Q: What does DFT (r2SCAN) give for Li2PtH6 [Fm-3m, No. 225]?
A: The Fröhlich polaron constant α of conduction electrons is 2.05, the electron polaron binding energy is 95 meV, the m*_pol (electron) is 0.58 m₀, the hole Fröhlich parameter αh is 2.84, the binding energy E_pol of a hole polaron is 133 meV and the hole-polaron mass m_pol is 1.4 m₀.

Task: estimate the r2SCAN+U and HSE06 result for SrV(PO4)2 [C2/m, No. 12].
Answer: static εr 18.5

Q: What does r2SCAN+U give for FeTi(PO4)2 [P21/m, No. 11]?
A: The O 2p orbital occupancy per atom is 5.0 and the occupied O 2p band center relative to the valence band maximum is -4.77 eV.

Task: estimate the DFT (PBEsol) result for ScInSb2Te6 [Imm2, No. 44].
Answer: calculated density 6.411 g/cc, mean nearest-neighbor separation 2.998 angstrom, lattice parameter along the a axis 4.165 angstrom, cell parameter along the b axis 6.104 angstrom, c lattice constant 23.82 angstrom and ⟨d⟩ from the Sc site to its 6 NNs 2.975 angstrom

Task: estimate the r2SCAN+U result for WO(PO4) [C2/c, No. 15].
Answer: W 5d orbital occupancy per atom 3.2, occupied W 5d band center relative to the valence band maximum -5.23 eV, P 3p orbital occupancy per atom 1.0, occupied P 3p band center relative to the valence band maximum -7.01 eV, O 2p orbital occupancy per atom 5.0 and occupied O 2p band center relative to the valence band maximum -4.65 eV

Q: What does r2SCAN+rVV10 shifted to the HSE06 gap give for Cs2NaSbCl6 double perovskite [Fm-3m]?
A: The optical absorption edge at 10 μm⁻¹ (direct transitions only) is 4.17 eV, the α at 589 nm (direct transitions only) is 0.00 per μm and the ideal solar cell efficiency η (thickness L = 0.5 μm, direct absorption) is 0.0 %.

Task: estimate the r2SCAN+U+rVV10 result for LuWO4 [P-1, No. 2] (remark: without LO-TO splitting).
Answer: top zone-centre optical mode 846 1/cm

Q: What does DFT (r2SCAN) give for Fe4Pd5Ag [P4/mmm, No. 123]?
A: The N(EF) is 0.66 per eV per atom.

Task: estimate the DFT (r2SCAN) result for W substituting for Mo in Mo3Zn [Pm-3n, No. 223] (1 in every 24 substituted).
Answer: density of states within about 0.4 eV of the Fermi energy 0.662 states/eV per atom

Q: What does DFT (r2SCAN) give for LiPdRhF6 [P-31c, No. 163]?
A: The basal-plane hole effective mass is 14 m₀ and the hole mass parallel to the c-axis is 6.6 m₀.

Experiment gives RbZn2BO3Br2 (R32) an optical gap of 5.79 eV (UV absorption edge).
Q: What does PBEsol0 give for RbZn2BO3Br2 [R32, No. 155]?
A: The theoretical smallest direct gap is 6.011 eV.

Task: estimate the DFT (r2SCAN) result for Cd2Si2As3P [C2].
Answer: B/G ratio 1.97, longitudinal wave speed cL 5.01 km s⁻¹, speed of sound (transverse waves) 2.76 km s⁻¹, mean sound velocity vm 3.07 km s⁻¹, θD 321 K and κ_min 0.72 W m-1 K-1

Task: estimate the HSE03 result for PdAgGa2 [P4/mmm, No. 123] (lattice fixed to that of PdCuGa2).
Answer: theoretical E_gap 0.00 eV

Task: estimate the DFT (r2SCAN) result for Ni2PtZn2 [C2/m, No. 12].
Answer: electric field gradient (EFG) Vzz at nickel nuclei -1.16 ×10²¹ V/m², EFG asymmetry parameter η at the Ni site 0.71, Ni quadrupolar coupling magnitude 4.55 MHz, highest zero-field quadrupole resonance frequency of the Ni nuclei 2.46 MHz, electric field gradient (EFG) Vzz at zinc nuclei 2.72 ×10²¹ V/m² and EFG asymmetry parameter η at the Zn site 0.26

Task: estimate the r2SCAN+rVV10 result for the (201) surface of Y3ThAs4 [Cmmm].
Answer: surface energy γ 0.92 J/m^2

Task: estimate the r2SCAN+rVV10 result for Ba2VSe4 [P21/m, No. 11] (absolute temperature 300 K).
Answer: third-order anharmonic force in classically sampled thermal configurations as a percent of the harmonic force 21, percentage contribution of four-phonon processes to the scattering of heat-carrying phonons 11 and percentage contribution of tunneling to thermal conductivity 11